Simulation summary

Crystal	Space group	measured	Theory	Result
Ca1 Cd3 O4	Pm-3m, cubic	-	r²SCAN+rVV10	density 7.03 g/cm³; energy above competing phases 2 meV/atom; cohesive energy 4.02 eV/atom
Hf2Pd	I4/mmm	volume 19.48 Å³/atom (diffraction)	PBEsol	volume 18.8 Å³ per atom